Laboratory data

PbSm3C (cubic antiperovskite, Pm-3m, 5 atoms per cell) | measured | unit cell volume 124.1 Å³
Te3W2Se4Cl8O2 (Cc, Z = 4, diffraction) | measured | unit cell volume 1974 Å³
La2O3 (P-3m1, Z = 1) | measured | unit cell volume 82.17 Å³
ZrBrN (Pmmn, 6 atoms per cell, diffraction) | measured | unit cell volume 128.2 Å³
YB4 (tetragonal, P4/mbm, Z = 4) | measured | unit cell volume 201.4 Å³
NdCoGe3 (BaNiSn3-type tetragonal, I4mm, Z = 2, 1.8 K, neutron powder diffraction) | measured | unit cell volume 177.3 Å³
CaGa4O7 (C2/c, 48 atoms per cell, diffraction) | measured | unit cell volume 641.2 Å³
Ba8Co7O21 (Fdd2, 288 atoms per cell, diffraction) | measured | unit cell volume 3987 Å³
GdMg (CsCl type, Pm-3m, 2 atoms per cell) | measured | unit cell volume 54.31 Å³
MnCoP (Pnma, Z = 4, diffraction) | measured | unit cell volume 140.2 Å³
NdSb (rock salt, Fm-3m, Z = 4) | measured | unit cell volume 252.4 Å³
LiZnGe (P-6m2, Z = 3, diffraction) | measured | unit cell volume 148.4 Å³
Nb3Al (Cr3Si type, Pm-3n, 8 atoms per cell) | measured | unit cell volume 139.6 Å³
TbH9C5N2O8 (C2221, Z = 4, 296 K, diffraction) | measured | unit cell volume 1054 Å³
GaAgSe2 (I-42d, 16 atoms per cell, diffraction) | measured | unit cell volume 390.8 Å³
Sr4Bi3 (I-43d, 28 atoms per cell, diffraction) | measured | unit cell volume 1031 Å³
UAl2 (MgCu2 type, Fd-3m, 24 atoms per cell, argon-arc melted, remelted and homogenized) | measured | unit cell volume 467.8 Å³
LiTaGeO5 (P21/c, Z = 4, 173 K, diffraction) | measured | unit cell volume 399.9 Å³
TbGe2Rh2 (I4/mmm, 10 atoms per cell, diffraction) | measured | unit cell volume 174.3 Å³
CeMgTl (P-62m, 9 atoms per cell, diffraction) | measured | unit cell volume 245.9 Å³
Mg6Ni16As7 (Fm-3m, Z = 4, single crystal, single-crystal X-ray diffraction) | measured | unit cell volume 1513 Å³
Ta2Ni3S8 (Pbam, Z = 2, diffraction) | measured | unit cell volume 470.7 Å³
TaH6C2Br3O2 (P-1, 28 atoms per cell, 100 K, diffraction) | measured | unit cell volume 402.7 Å³
Ba2SnSe3F2 (Pnma, Z = 4, diffraction) | measured | unit cell volume 813.5 Å³
ZnPo (F-43m, 8 atoms per cell, X-ray powder diffraction) | measured | unit cell volume 251.1 Å³
ZrAlPd2 (Fm-3m, 16 atoms per cell, polycrystal, powder XRD) | measured | unit cell volume 262.9 Å³
NaZr2(PO4)3 (NZP type (β), rhombohedral, R-3c, hexagonal axes, Z = 6, powder, X-ray diffraction) | measured | unit cell volume 1535 Å³
H6C5O4 (P-1, Z = 2, 110 K, diffraction) | measured | unit cell volume 292.4 Å³
Fe3P (Fe3P type, I-4, Z = 8) | measured | unit cell volume 367.4 Å³
Sb2Au (Pa-3, 12 atoms per cell, diffraction) | measured | unit cell volume 295.2 Å³
AlH6BrO4 (C2/c, 48 atoms per cell, 296 K, diffraction) | measured | unit cell volume 526.1 Å³
Gd (P63/mmc, 2 atoms per cell, diffraction) | measured | unit cell volume 66.21 Å³